Simulation summary

Task: estimate the r2SCAN+rVV10 with HSE06 band edges result for tetragonal InGaSb2(100) [zincblende (110)] covered by cubic RbAu(110).
Answer: E_v(RbAu) - E_v(InGaSb2) -0.36 eV and E_c(RbAu) - E_c(InGaSb2) -0.30 eV

Q: What does r2SCAN+rVV10 give for Ba8Au3Zn (R-3m)?
A: The magnetic moment per atom is 0.05 μ_B/atom.

Q: What does DFT-r2SCAN give for a (150)-oriented Sc2ZnN surface (Cmcm)?
A: The surface energy per unit area is 1.29 J m⁻².

Q: What does BEEF-vdW give for Ba2Au4ZnGaIn2 (C222) (+2% biaxial strain in the (001) plane, other dimensions held)?
A: The DOS near E_F (about ±0.2 eV) is 0.576 states/eV per atom, the E_strained − E_unstrained is 5.187 meV atom⁻¹ and the average in-plane stress (tensile positive) is 1.649 GPa.

Q: What does DFT-r2SCAN give for Au4Zn5 (C2/m)?
A: The density of states at the Fermi level is 0.25 per eV per atom.

Task: estimate the r2SCAN+rVV10 result for cubic Xe(110) covered by tetragonal Ba3SiO5(112).
Answer: work of separation per unit area 0.23 J m⁻², shortest distance across the interface 3.43 Å and interfacial dipole -0.32 eV

Q: What does DFT-r2SCAN give for titania (Pnma)?
A: The electric field gradient (EFG) V_zz at titanium nuclei is 2.06 ×10²¹ V/m², the quadrupole asymmetry parameter for titanium is 0.10, the absolute value of the nuclear quadrupole coupling constant of titanium is 12.3 MHz and the highest ν_NQR(Ti) is 2.63 MHz.
Measurements on TiO2 (I41/amd) find a quadrupole coupling of 4.79 MHz (for Ti, for ⁴⁹Ti, at room temperature, by nuclear magnetic resonance, on a powder). Measurements on TiO2 (P42/mnm) find a field gradient asymmetry of 0.19 (for Ti, at room temperature, by nuclear magnetic resonance, on a powder).

Q: What does r2SCAN with HSE06 band edges give for an oxygen-on-fluorine substitution in KY3F10 (Fm-3m) (site 32f at 0.39 0.39 0.39)?
A: The E(3+/2+) - E_VBM is 0.34 eV, the E_CBM - E(3+/2+) is 8.83 eV, the E(2+/+) - E_VBM is 1.40 eV, the E_CBM - E(2+/+) is 7.76 eV, the E(+/0) - E_VBM is 1.60 eV and the E_CBM - E(+/0) is 7.56 eV.

Task: estimate the DFT-HSE06 result for a randomly mixed alloy of Ga0.104In0.896Se (R3m).
Answer: computed E_gap 1.19 eV

Task: estimate the DFT-r2SCAN result for ScZrAg6 (Pmm2).
Answer: optical absorption per unit volume of a small spherical particle in water between 400 and 700 nm 23 μm²/μm³ and optical absorption per unit volume of a small spherical particle in water between 700 and 1350 nm 5.9 μm²/μm³

Task: estimate the r2SCAN + spin-orbit coupling result for hole transport in calcium magnesium oxide (Pnma).
Answer: (PF/τ)_max (300 K) 24 ×10¹⁰ W/(m K² s), (PF/τ)_max (600 K) 55 ×10¹⁰ W/(m K² s) and (PF/τ)_max (900 K) 73 ×10¹⁰ W/(m K² s)

Task: estimate the DFT-PBEsol result for IrCo2PtSi4 (Pmmm).
Answer: magnetic moment per atom 0.13 μ_B/atom

Task: estimate the r2SCAN+rVV10 result for trirutile-type Bi2MgO6(101) covered by monoclinic Ta2O5(100).
Answer: work of separation per unit area 1.61 J m⁻², shortest distance across the interface 2.09 Å and interfacial dipole 1.05 eV

Task: estimate the r2SCAN+rVV10 result for hexagonal LaGa2(10-12) covered by orthorhombic CuSe2(101).
Answer: work of separation per unit area 2.63 J m⁻², shortest distance across the interface 2.49 Å and interfacial contact potential 2.51 eV

Q: What does DD-RSH-CAM give for Al2CS (I-42d)?
A: The computed E_gap is 2.90 eV.

Task: estimate the HSE12s result for Ni2ZrGe2 (I4/mmm).
Answer: DOS near E_F (about ±0.4 eV) 0.381 states/eV per atom

Q: What does DFT-HSE06 give for ordered Mg0.8Cd0.2Se (P3m1)?
A: The computed min. direct gap is 2.62 eV, the computed energy gap including spin-orbit interaction is 2.48 eV and the computed smallest direct gap including spin–orbit coupling (SOC) is 2.48 eV.

Q: What does DFT-HSE06 give for Ba3Ca3Bi2SbH3 (R32)?
A: The computed direct band gap is 1.228 eV.

Q: What does DFT-r2SCAN give for Ti2CrMn (Fm-3m)?
A: The elastic shear modulus is 60 GPa and the tensile modulus is 156 GPa.

Task: estimate the r2SCAN+rVV10 result for Cu(NH3)2Br (C2/c).
Answer: m_e* (DOS) 0.51 mₑ, N_C (300 K) 9.1e+18 cm^-3, energy distance from the lowest conduction band to the next 1.16 eV, hole effective mass m_p* 1.2 mₑ, m_h* (DOS) 3.6 mₑ and N_v at 300 K 1.7e+20 cm^-3

Task: estimate the DFT-r2SCAN result for MnAlCm3S7 (P6_3).
Answer: mean Bader charge on manganese atoms 1.21 e, mean Bader charge on aluminum atoms 2.35 e, mean net atomic charge of curium from Bader analysis 1.89 e and mean Bader charge on sulfur atoms -1.32 e

Task: estimate the DFT-r2SCAN result for Zr2Ta3W (R-3m).
Answer: density of states at the Fermi level 1.48 per eV per atom

Q: What does r2SCAN+rVV10 give for CoGeNS2 (Pc) (remark: the magnetic order is undecided)?
A: The magnetic moment per atom is 0.00 μ_B/atom.

Q: What does DFT-r2SCAN give for Ba4PdGa (C2/c)?
A: The barium 5p occupation number per atom is 6.0, the mean energy of the filled barium 5p states measured from the Fermi level is -14.42 eV, the palladium 4d occupation number per atom is 9.7, the mean energy of the filled palladium 4d states measured from the Fermi level is -2.82 eV, the gallium 4s occupation number per atom is 1.7 and the mean energy of the filled gallium 4s states measured from the Fermi level is -5.43 eV.

Q: What does DFT-r2SCAN give for CaTiTaIr2 (I-4m2)?
A: The mean Bader charge on calcium atoms is 1.42 e, the mean Bader charge on titanium atoms is 1.42 e, the mean Bader charge on tantalum atoms is 1.20 e and the mean Bader charge on iridium atoms is -2.02 e.

Q: What does DFT-r2SCAN give for AuSc3N2 (P6_3/mmc)?
A: The CIE 1976 lightness is 69, the a* (CIELAB colour) is 5, the b* coordinate in CIELAB colour space is 28 and the chroma (C*_ab) is 28.

Q: What does DFT-HSE06 give for interstitial H in scheelite-type YVO4 (I41/a)?
A: The E(+/0) - E_VBM is 2.70 eV and the E_CBM - E(+/0) is 1.70 eV.

Task: estimate the r2SCAN+SOC result for Al4TaC5 (I4/m).
Answer: formation energy per atom 0.15 eV per atom

Q: What does DFT-r2SCAN give for G-phase Ti6Co16Si7 (remark: without LO-TO splitting)?
A: The highest-frequency Γ mode without LO–TO splitting is 505 cm^-1.

Q: What does DFT (LDA) give for a (110)-oriented TiNiCuAl surface (F-43m) (4.2 Å film) (remark: doubtful: it includes the strain energy of another functional's geometry)?
A: The surface energy per unit area is 2.13 J m⁻².

Q: What does DFT-r2SCAN give for Ca3Pd2Pt7 (R-3m) (remark: metallic, and in good metals electrons carry most of the heat)?
A: The Pugh ratio (K/G) is 2.44, the longitudinal sound velocity v_L is 4.34 km s⁻¹, the transverse speed of sound is 2.23 km s⁻¹, the average sound velocity is 2.50 km s⁻¹, the T_Debye is 282 K and the κ_ph,min is 0.70 W/m-K.

Task: estimate the r2SCAN shifted to the HSE06 gap result for TlAc(SeO4)2 (C2/m).
Answer: direct optical absorption onset E_onset at 1 μm⁻¹ 5.46 eV, computed absorption onset relative to the band gap 0.13 eV, direct optical absorption onset E_onset at 10 μm⁻¹ 5.93 eV, direct contribution to the absorption coefficient at 589 nm 0.00 per μm and ideal solar cell efficiency for a 0.5 μm thick absorber with direct absorption only 0.0 %